Comparing methods with experiment: bulk modulus

gray As (R-3m). Calculations give 56.54 GPa with DFT (PBEsol), 61.7 GPa with DFT-LDA and 38.35 GPa with DFT (PBE). Measurements give 41.2 GPa (single crystal, single-crystal X-ray diffraction in helium at room temperature), 63.1 GPa (298 K) and 59 GPa.

tetragonal Fe2B (I4/mcm). Calculations give 240 GPa with DFT (r2SCAN). Experiment gives 164 GPa and 235 GPa (powder, X-ray diffraction in a diamond anvil cell).

baddeleyite-type TiO2. Calculations give 175.2 GPa with hybrid DFT (HSE06), 196.9 GPa with DFT (PBEsol) and 186 GPa with DFT (r2SCAN). Measurements give 290 GPa (powder, high-pressure X-ray diffraction) and 304 GPa (powder, X-ray diffraction at 15-42 GPa).

fcc Rh. Calculations give 297.1 GPa with DFT (PBEsol), 258 GPa with DFT (PBE) and 295 GPa with PBE0. In the lab it is 270.5 GPa (fcc), 251 GPa (powder, 295 K, X-ray diffraction in a diamond anvil cell), 270.4 GPa (300 K) and 269 GPa.

WC-type RuB. Calculations give 333 GPa with DFT (PBEsol), 325 GPa with DFT (r2SCAN) and 302.5 GPa with PET-OMAD-S (machine-learned potential). Experiment gives 261 GPa (powder).

cubic Laves phase LaAl2 (Fd-3m). Calculations give 70 GPa with DFT (r2SCAN), 72.66 GPa with DFT-LDA and 66.91 GPa with DFT (PBE). In the lab it is 69 GPa.

defect chalcopyrite CdAl2Se4 (I-4). Calculations give 39 GPa with DFT (r2SCAN), 41.12 GPa with DFT-LDA and 36.63 GPa with DFT (PBEsol). Measurements give 52.1 GPa (at room temperature, by high-pressure x-ray diffraction).

hexagonal Mn3Ge (P63/mmc). Calculations give 70 GPa with DFT (r2SCAN). Measurements give 65.9 GPa (hexagonal kagome, antiferromagnetic, single crystal, 300 K, resonant ultrasound spectroscopy).

LiIn (Pm-3m). Calculations give 41.19 GPa with DFT-LDA, 36 GPa with DFT (r2SCAN) and 35.79 GPa with DFT (PBEsol). Measurements give 46 GPa (β-brass type, high-pressure phase, zero-pressure value from compression data).

γ-Ge3N4. Calculations give 234.8 GPa with DFT (PBEsol), 249 GPa with DFT-LDA and 247 GPa with DFT (r2SCAN). In the lab it is 322 GPa (laser ultrasonics) and 295 GPa (powder, high-pressure equation of state).

MnP (Pnma). Calculations give 210 GPa with DFT (PBEsol). In the lab it is 116 GPa (MnP-type orthorhombic, high-pressure diffraction).

perovskite CaSnO3. Calculations give 156 GPa with DFT (PBEsol), 166 GPa with DFT (r2SCAN) and 167 GPa with hybrid DFT (HSE06). In the lab it is 163 GPa (GdFeO3-type perovskite, isothermal, from high-pressure compression) and 162.6 GPa (single crystal, single-crystal X-ray diffraction under pressure).

Au (Fm-3m). Calculations give 194.2 GPa with DFT-LDA, 140.3 GPa with DFT (PBE) and 114 GPa with PET-MAD, Reuss's bound at 300 K, on a structure that the potential relaxed and DFT didn't. Measurements give 167 GPa (fcc, ultrasonic) and 173.2 GPa (fcc, 293 K).

CsSCN (Pnma). Calculations give 16.1 GPa with vdW-DF3-opt2, 19.4 GPa with DFT-LDA and 13.3 GPa with DFT (r2SCAN). Measurements give 13.2 GPa (adiabatic).

cubic Laves phase UAl2. Calculations give 81.2 GPa with DFT (r2SCAN). Experiment gives 83 GPa.

hexagonal YH3 (P-3c1). Calculations give 82 GPa with DFT (r2SCAN). In the lab it is 77.5 GPa and 71.9 GPa (hexagonal (hcp metal sublattice), pressure derivative 5.0, equation of state fit).